## CaWN3 (space group C2/m)
r2SCAN+SOC results
electronic band gap at the r2SCAN+SOC level: 1.70 eV

## potassium copper oxide (K$_3$CuO$_2$) (space group P4$_1$2$_1$2, No. 92)
r2SCAN+SOC results
electronic band gap at the r2SCAN+SOC level: 1.99 eV

## MgCd4S5 (space group R3m)
r2SCAN+SOC results
electronic band gap at the r2SCAN+SOC level: 1.82 eV

## CaHAt (space group P4/nmm, No. 129)
r2SCAN+SOC results
electronic band gap at the r2SCAN+SOC level: 2.49 eV

## CdIn2Se2S2 (space group C2)
r2SCAN+SOC results
electronic band gap at the r2SCAN+SOC level: 1.61 eV
measured: CdIn2Se2S2 (phase not stated): band gap 1.95 eV (298 K)

## Hg$_2$CdTe$_2$S (space group Cmc2$_1$, No. 36)
r2SCAN+SOC results
electronic band gap at the r2SCAN+SOC level: 0.09 eV

## silver protactinium chloride (AgPaCl$_6$) (space group C2/m, No. 12)
r2SCAN+SOC results
electronic band gap at the r2SCAN+SOC level: 1.44 eV

## cubic BaZrO3 (space group Pm-3m)
r2SCAN+SOC results
electronic band gap at the r2SCAN+SOC level: 3.70 eV
measured: band gap 5.0 eV (perovskite, powder, optical spectroscopy)

## Ca$_4$O$_3$F$_2$ (space group C2/m, No. 12)
r2SCAN+SOC results
electronic band gap at the r2SCAN+SOC level: 4.68 eV

## KPaUO6 (space group Imma)
r2SCAN+SOC results
electronic band gap at the r2SCAN+SOC level: 1.89 eV

## RbBa2Nb3O10 (space group P4/mmm)
r2SCAN+SOC results
electronic band gap at the r2SCAN+SOC level: 1.92 eV

## C$_{30}$H$_{22}$N$_2$O$_2$S$_4$ (space group P-1, No. 2)
r2SCAN+SOC results
electronic band gap at the r2SCAN+SOC level: 0.77 eV

## AlTeI (space group C2/m, No. 12)
r2SCAN+SOC results
electronic band gap at the r2SCAN+SOC level: 1.79 eV

## Sr$_4$WN$_4$Cl$_2$ (space group P2$_1$/m, No. 11)
r2SCAN+SOC results
electronic band gap at the r2SCAN+SOC level: 2.69 eV

## thallium mercury chloride (Tl$_2$HgCl$_4$) (space group Pbam, No. 55)
r2SCAN+SOC results
electronic band gap at the r2SCAN+SOC level: 2.67 eV